First-principles data

(0001) hexagonal K3Bi surface (space group P63/mmc), 5.4 Å thick film
functional: MS1
calculated smallest valence-to-conduction band gap at the same k-point: 0.542 eV

monoclinic LaAu2GaO4 (space group C2/m), same cell size and shape as LaAu2AlO4
functional: DFT (PBEsol)
calculated smallest valence-to-conduction band gap at the same k-point: 1.168 eV

3R-WS2, +1.5% [1-100] uniaxial strain, lateral dimensions fixed
functional: HSE06+D3
calculated smallest valence-to-conduction band gap at the same k-point: 2.293 eV
elastic strain energy: 2.760 meV/atom
uniaxial stress σ (positive in tension): 3.750 GPa
lab value: unstrained WS2 (3R, R3m): smallest direct gap = 2.06 eV (77 K, A exciton transition energy, exciton binding not added)

orthorhombic SrPbTi2O6 (space group Pmm2), same cell size and shape as CaPbTi2O6
functional: HSE06 hybrid DFT
calculated smallest valence-to-conduction band gap at the same k-point: 4.160 eV

hexagonal diamond Si (space group P63/mmc), +2% biaxial strain in the (11-20) plane
functional: HSE06 hybrid DFT
calculated smallest valence-to-conduction band gap at the same k-point: 1.562 eV
elastic strain energy: 11.20 meV/atom
⟨σ∥⟩ (tension positive): 4.350 GPa
lab value: unstrained Si (Fd-3m): smallest direct gap = 3.4 eV (298 K, at Γ)

kawazulite (Bi2Te2Se), uniaxially strained by +3% along [1-100]
functional: PBE0
calculated smallest valence-to-conduction band gap at the same k-point: 1.000 eV
lab value: unstrained Bi2Te2Se (R-3m): band gap = 0.3 eV

hexagonal K2NaBi (space group P63/mmc), biaxial ε∥ = -1%, (0001) plane
functional: HSE06 hybrid DFT
calculated smallest valence-to-conduction band gap at the same k-point: 0.390 eV
elastic strain energy: 0.897 meV/atom
⟨σ∥⟩ (tension positive): -0.368 GPa

rhombohedral Mg2Cd5STe6 (space group R3m), biaxial ε∥ = +1.2%, (0001) plane
functional: HSE06 hybrid DFT
calculated smallest valence-to-conduction band gap at the same k-point: 1.312 eV
elastic strain energy: 2.141 meV/atom
⟨σ∥⟩ (tension positive): 0.849 GPa

trigonal NaBaLaBr6 (space group P3)
functional: r2SCAN meta-GGA
calculated smallest valence-to-conduction band gap at the same k-point: 3.584 eV

rhombohedral CdTl4P4S (space group R3m), under 1 GPa
functional: HISS
calculated smallest valence-to-conduction band gap at the same k-point: 0.304 eV

cubic Ba2BiTaO6 (space group Fm-3m), at 2.5 GPa
functional: N12-SX
calculated smallest valence-to-conduction band gap at the same k-point: 3.858 eV
lab value: Ba2BiTaO6 (R-3): band gap = 3.2 eV (film, 40 nm, optical absorption)

RbC2N2Br (space group C2/m)
functional: evGW@r2SCAN
calculated smallest valence-to-conduction band gap at the same k-point: 9.394 eV

orthorhombic PbGeS2 (space group Amm2)
functional: rVV10
calculated smallest valence-to-conduction band gap at the same k-point: 1.012 eV

monoclinic Sc2AlBN4 (space group Pm), same cell size and shape as Ga2AlBN4
functional: HSE06 hybrid DFT
calculated smallest valence-to-conduction band gap at the same k-point: 3.582 eV

(110) orthorhombic AgBi3O4Br2 surface (space group Amm2), 7.8 Å thick film
functional: HSE06 hybrid DFT
calculated smallest valence-to-conduction band gap at the same k-point: 2.867 eV

MgZnNa2F6 (space group Fm-3m)
functional: HSE06 hybrid DFT
calculated smallest valence-to-conduction band gap at the same k-point: 7.208 eV

CdI2-type SnSe2, strained +1.12% in shear between [11-20] and [0001]
functional: SCAN0
calculated smallest valence-to-conduction band gap at the same k-point: 2.779 eV
lab value: unstrained SnSe2 (CdI2 type (C6), P-3m1): smallest direct gap = 1.62 eV (direct transition, optical absorption)

monoclinic Ag2HgSiSe3Te (space group Cm)
functional: HSE06 hybrid DFT
remark: doubtful
calculated smallest valence-to-conduction band gap at the same k-point: 0.826 eV

monoclinic In3GaSe3S (space group Cm), +1.5% [001] uniaxial strain, lateral dimensions fixed
functional: HSE06+D3(BJ)
calculated smallest valence-to-conduction band gap at the same k-point: 1.230 eV
elastic strain energy: 1.531 meV/atom
uniaxial stress σ (positive in tension): 1.231 GPa

orthorhombic Ga2TaAsO8 (space group Cmmm)
functional: DFT-LDA
calculated smallest valence-to-conduction band gap at the same k-point: 1.106 eV

orthorhombic TeO2 (space group Fdd2), uniaxially strained by -1% along [010]
functional: DFT (PBEsol)
remark: doubtful: it relaxed to a cell whose proportions differ from the given one's by over 8%
calculated smallest valence-to-conduction band gap at the same k-point: 3.589 eV
lab value: unstrained TeO2 (alpha-TeO2 (paratellurite), P41212): smallest direct gap = 3.79 eV (powder, diffuse reflectance spectroscopy)

tetragonal BaClBr (space group P4/nmm)
functional: HSE06 hybrid DFT
calculated smallest valence-to-conduction band gap at the same k-point: 5.975 eV

tetragonal BaLiN (space group I4mm)
functional: PBEsol+D3(BJ)
calculated smallest valence-to-conduction band gap at the same k-point: 0.901 eV

monoclinic AuInSTe (space group Cc)
functional: r2SCAN+SOC
calculated smallest valence-to-conduction band gap at the same k-point: 2.022 eV

monoclinic CsPdI3 (space group C2/m)
functional: HSE06 hybrid DFT
calculated smallest valence-to-conduction band gap at the same k-point: 2.219 eV

full-Heusler TiFe2Ge, same cell size and shape as TiFe2Si
functional: SCAN
calculated smallest valence-to-conduction band gap at the same k-point: 0.706 eV

C6H10N2O4 (space group Ibam), at 4.5 GPa
functional: MGGAC
calculated smallest valence-to-conduction band gap at the same k-point: 1.849 eV

trigonal Te (space group P3121), uniaxially strained by +1% along [0001]
functional: HSE06 hybrid DFT
calculated smallest valence-to-conduction band gap at the same k-point: 0.970 eV
lab value: unstrained Te (P3121): band gap = 0.32 eV (298 K)

trigonal TlPbGaH6 (space group P3m1)
functional: r2SCAN meta-GGA
calculated smallest valence-to-conduction band gap at the same k-point: 2.235 eV

orthorhombic SrGa2Se2Te2 (space group Cccm)
functional: GLLB-SC
calculated smallest valence-to-conduction band gap at the same k-point: 2.042 eV

monoclinic SnGeSeTe (space group P21/m), uniaxially strained by -1% along [010]
functional: rVV10
calculated smallest valence-to-conduction band gap at the same k-point: 0.491 eV

tetragonal ScGa2AlN4 (space group P-4m2), biaxial ε∥ = -2%, (110) plane
functional: rSCAN
calculated smallest valence-to-conduction band gap at the same k-point: 3.110 eV